DFT results

SrZn2(AsO4)2 [P21/c], interstitial hydrogen atom
functional: HSE
E(+1/-1) - E_VBM: 3.65 eV
E_CBM - E(+1/-1): 1.42 eV

AuIrS4 [P2/m]
functional: r²SCAN
compression modulus: 69 GPa

RhIr2Pt [R3m]
functional: r²SCAN
plasma frequency: 8.03 eV
root mean square (RMS) electron velocity on the Fermi surface: 5.57 ×10⁵ m/s
ρ·λ: 4.69 ×10⁻¹⁶ Ω m²
lowest Drude plasma frequency: 7.02 eV
ħω_p (max): 8.49 eV
best-axis ρλ: 4.17 ×10⁻¹⁶ Ω m²

KYO2 [R-3m], at 300 K
functional: r²SCAN
lattice thermal conductivity: 8.9 W/m-K
lattice thermal conductivity κl in the absence of isotopic disorder: 8.9 W/m-K
lattice thermal conductivity at a crystallite size of 100 nm: 6.5 W/m-K
lattice thermal diffusivity αL: 4.0 mm²/s
constant-volume volumetric heat capacity ρc_v: 2.22 MJ/(m³ K)
heat-capacity-weighted relative anharmonic linewidth (% of phonon frequency): 1.7

TaSn2–GaN(000-1) interface
functional: r²SCAN
energy per unit interface area: 0.56 J m⁻²

BaLa2MnN4 [Cmcm]
functional: r²SCAN+SOC
μ_orb of Mn (spins ∥ b): -0.019 Bohr magnetons
orbital moment of Mn for a-axis magnetisation: -0.015 Bohr magnetons

Sr2NiCuN [P4/mmm]
functional: r²SCAN
dNN(Ni–N): 1.79 angstrom
dNN(Sr–N): 2.67 angstrom
dNN(Sr–Cu): 3.21 angstrom

Ni6InGaN [P4/nmm]
functional: r²SCAN
enthalpy of formation: -0.19 eV per atom

Mg2ZnSeS2 [Cmc21]
functional: HSE
computed minimum direct band gap: 3.81 eV

Na2SrCdAs2 [Pmc21]
functional: r²SCAN
non-SOC r2SCAN band gap: 0.55 eV

Ni16GeP5 [P-1]
functional: r²SCAN
partial DOS of Ni 3d states at EF per eV and Ni atom: 0.48
partial DOS of Ge 4s states at EF per eV and Ge atom: 0.030
partial DOS of Ge 4p states at EF per eV and Ge atom: 0.33
partial DOS of P 3p states at EF per eV and P atom: 0.24

thortveitite-type In2Ge2O7, -3.6% biaxial strain in the (100) plane
functional: HSE
a: 6.873 angstrom
cell length b: 8.528 angstrom
unit cell dimension c: 4.772 angstrom
calculated density: 5.890 g/cm3
perpendicular strain ε⊥ along the (100) normal: 3.459 %
measured: In2Ge2O7 (C2/m): a = 6.647, b = 8.773, c = 4.918 Å (300 K, X-ray diffraction, on the paper's own axes)

PbTe0.629Se0.371 [Fm-3m], random alloy
functional: HSE
computed bandgap: 0.94 eV

TlAlGeS3 [P21/m], gallium incorporated on the germanium sublattice, in the growth that favours it most
functional: r²SCAN with HSE06 band edges
E_form at the VBM (q = -1): 1.26 eV

Li5Ni3N3 [P-62m]
functional: r²SCAN
shear modulus: 50.8 GPa
Young modulus: 127 GPa
Poisson's ratio σ: 0.25
calculated density: 3.36 g/cm3
bulk modulus under hydrostatic loading: 57.3 GPa
universal anisotropic index: 5.1

La3AuGeS7 [P63]
functional: r²SCAN
elastic stiffness C11: 112 GPa
elastic stiffness C12: 39.2 GPa
elastic stiffness C13: 46.0 GPa
elastic stiffness C33: 108 GPa
elastic stiffness C44: 33.1 GPa

BaYbAsBr [R3m]
functional: r²SCAN+rVV10
mean Bader atomic volume of barium: 28.9 Å3
mean Bader atomic volume of ytterbium: 18.6 Å3
mean Bader atomic volume of arsenic: 39.8 Å3
mean Bader atomic volume of bromine: 38.5 Å3

CaNi2O4 [Pbcm]
functional: r²SCAN+U
elastic stiffness C44: 93.6 GPa
elastic stiffness C55: 77.4 GPa
elastic stiffness C66: 78.8 GPa

CsRbK2Au2P2 [Pm]
functional: MS2
enthalpy of formation: -0.43 eV per atom

amorphous Se40Ge32As28
functional: r²SCAN+rVV10
remark: a learned potential made the glass
mass density (ρ): 4.624 g/cm3
Young modulus: 26.426 GPa
average atomic coordination: 2.923
mean bond distance: 2.439 angstrom
ΔEf: -0.076 eV per atom

BaGa2Te4 [P4/nbm]
functional: r²SCAN+rVV10
compression modulus: 26 GPa

CoTeO4 [P2/m]
functional: r²SCAN+U+rVV10
absolute local spin moment on Co including SOC: 2.59 Bohr magnetons

Ba3Sr2Ag3 [Cmcm]
functional: r²SCAN
saturation magnetization: 0.026 T
Fermi-level spin polarization: 14 %

TiBe3 [R-3m]
functional: r²SCAN
remark: metallic, and in good metals electrons carry most of the heat
Pugh ratio (K/G): 1.09
longitudinal wave speed cL: 9.73 km s⁻¹
transverse wave speed cT: 6.25 km s⁻¹
average sound velocity: 6.86 km s⁻¹
Debye temperature θD: 942 K
amorphous limit of the lattice thermal conductivity: 2.6 W/m-K